Simulation summary

Task: estimate the r²SCAN-L result for BaVAs2O8 (C2/m) (at 15 GPa).
Answer: highest spin magnetic moment among all atomic sites 0.950 μ_B

Task: estimate the HSE03 result for HfVSe3Te (Pm).
Answer: highest spin magnetic moment among all atomic sites 1.803 μ_B

Task: estimate the PBEsol+U result for EuAgSeF (P4/nmm) (+1% uniaxial strain along [110]).
Answer: highest spin magnetic moment among all atomic sites 6.737 μ_B

Q: What does DFT (r2SCAN) give for MoRaF6 (R-3m, rhombohedral)?
A: The highest spin magnetic moment among all atomic sites is 1.733 μ_B.

Q: What does r²SCAN+rVV10 give for cubic perovskite FeSrO3?
A: The highest spin magnetic moment among all atomic sites is 3.272 μ_B.
When it is measured, the ordered moment is 2.7 μB (cubic perovskite, for Fe, spiral order, near-stoichiometric oxygen).

Q: What does r²SCAN+SOC give for Rb2KRuF6 (Fm-3m)?
A: The highest spin magnetic moment among all atomic sites is 0.821 μ_B and the largest absolute orbital contribution to an atom's magnetic moment is 0.377 μ_B.

Q: What does hybrid DFT (HSE06) give for the (10-10) surface of Fe3Co2Pt (P-3m1) (7.0 Å film) (remark: doubtful: the result may have an error that comes from the set-up or the analysis)?
A: The highest spin magnetic moment among all atomic sites is 3.397 μ_B.

Q: What does hybrid DFT (HSE06) give for Pr2O2S (P-3m1, trigonal)?
A: The highest spin magnetic moment among all atomic sites is 1.892 μ_B.

Q: What does DFT-PBEsol give for InCuRbF6 (P-31c, trigonal)?
A: The highest spin magnetic moment among all atomic sites is 0.746 μ_B and the energy per atom referenced to the P312 atomic arrangement is -0.226 meV/atom.

Task: estimate the DFT (r2SCAN) result for BiMnCsCl6 (P312, trigonal).
Answer: highest spin magnetic moment among all atomic sites 4.533 μ_B

Task: estimate the r²SCAN+rVV10 result for Hf3Sr3HO8 (I4/mcm, tetragonal) (intermediate pair configuration).
Answer: highest spin magnetic moment among all atomic sites 0.000 μ_B

Q: What does r²SCAN+rVV10 give for Mg5VO6 (C2/m)?
A: The highest spin magnetic moment among all atomic sites is 2.366 μ_B.

Q: What does LDA+U give for Al4CoFeO8 (F-43m, cubic) (same cell size and shape as CdCoAl4O8)?
A: The highest spin magnetic moment among all atomic sites is 3.560 μ_B.

Q: What does DD-r²SCANH give for Nb substituting for Al (site 2 of 2) in CaAl2O4 (P21/m) (1 in 8) (remark: doubtful: differences from other cells or methods may come from unequal k-meshes, smearings or other settings)?
A: The highest spin magnetic moment among all atomic sites is 1.039 μ_B.

Task: estimate the DFT-PBEsol result for a (100)-oriented surface of CrCuSr2O3S (P4/nmm, tetragonal) (7.7 Å slab).
Answer: highest spin magnetic moment among all atomic sites 2.342 μ_B

Task: estimate the HSEsol result for a (100)-oriented surface of NpNaCO5 (Pmn21, orthorhombic) (12.2 Å slab).
Answer: highest spin magnetic moment among all atomic sites 1.573 μ_B

Task: estimate the optB88-vdW+U result for Gd2CN2O2 (P-3m1).
Answer: highest spin magnetic moment among all atomic sites 6.837 μ_B

Task: estimate the DFT-PBEsol result for Ir8ReMn (P4/m, tetragonal) (parallel spin alignment).
Answer: highest spin magnetic moment among all atomic sites 2.396 μ_B, average DOS within approximately ±0.4 eV of the Fermi level 0.882 states/eV per atom and spin polarisation near the Fermi level 0.26 %

Task: estimate the DFT-PBEsol result for AgMnInTe3 (Cm) (spins up-up-down).
Answer: highest spin magnetic moment among all atomic sites 4.096 μ_B and energy difference ΔE with respect to the FM-initialised solution -59.21 meV per Mn atom

Task: estimate the rVV10 result for ludlockite Fe4PbAs10O22 (-1% equibiaxial strain in (001)) (remark: not the ground state).
Answer: highest spin magnetic moment among all atomic sites 3.920 μ_B, energy difference ΔE with respect to the unstrained lattice 0.599 meV/atom and average in-plane stress (tensile positive) -0.630 GPa

Q: What does HISS give for NdOI (P4/nmm, tetragonal)?
A: The highest spin magnetic moment among all atomic sites is 2.896 μ_B.

Task: estimate the HSE06+D3(BJ) result for C32H22CuN8O4S4 (P1, triclinic).
Answer: highest spin magnetic moment among all atomic sites 0.447 μ_B

Q: What does PBEsol+U give for NpCl4 (I41/amd, tetragonal)?
A: The highest spin magnetic moment among all atomic sites is 3.172 μ_B.

Q: What does hybrid DFT (HSE06) give for ZnCuP2O7 (C2, monoclinic)?
A: The highest spin magnetic moment among all atomic sites is 0.802 μ_B.

Task: estimate the HSE06+D3(BJ) result for orthorhombic CuGeO3 (Pmma, orthorhombic) (-0.5% equibiaxial strain in (001)) (remark: not the ground state).
Answer: highest spin magnetic moment among all atomic sites 0.775 μ_B, energy difference ΔE with respect to the unstrained lattice 0.352 meV/atom and average in-plane stress (tensile positive) -0.976 GPa

Q: What does LDA+U give for NiC2N2SeS (Cm, monoclinic) (120-degree spiral spin configuration)?
A: The highest spin magnetic moment among all atomic sites is 1.373 μ_B.

Q: What does DFT (r2SCAN) give for a (001)-oriented surface of VZnO3 (P-1, triclinic) (15.0 Å slab)?
A: The highest spin magnetic moment among all atomic sites is 0.816 μ_B.

Q: What does DFT (r2SCAN) give for V2MgO5 (Cmcm, orthorhombic) (at a pressure of 9 GPa)?
A: The highest spin magnetic moment among all atomic sites is 1.013 μ_B.

Task: estimate the TASK result for CrAgP2S6 (P2/c, monoclinic) (remark: not the ground state).
Answer: highest spin magnetic moment among all atomic sites 3.338 μ_B

Q: What does DFT (r2SCAN) give for MnNiCa3O6 (R-3c, rhombohedral) (-3.6% equibiaxial strain in (11-20)) (remark: not the ground state)?
A: The highest spin magnetic moment among all atomic sites is 2.715 μ_B, the energy difference ΔE with respect to the unstrained lattice is 29.94 meV/atom and the average in-plane stress (tensile positive) is -11.95 GPa.
Experiment gives unstrained MnNiCa3O6 (R-3c) an ordered moment of 2.2 μB (for Mn, neutron powder diffraction).

Task: estimate the DFT (r2SCAN) result for IrSr2O4 (P4/mmm, tetragonal) (-3% equibiaxial strain in (100)).
Answer: highest spin magnetic moment among all atomic sites 1.652 μ_B, energy difference ΔE with respect to the unstrained lattice 17.93 meV/atom and average in-plane stress (tensile positive) -5.852 GPa
Experimentally, unstrained IrSr2O4 (single-layer Ruddlesden-Popper, tetragonal, I41/acd) has an ordered moment of 0.29 μB (for Ir, neutron powder diffraction).

Task: estimate the LAK result for RuLiF6 (R-3, rhombohedral).
Answer: highest spin magnetic moment among all atomic sites 2.282 μ_B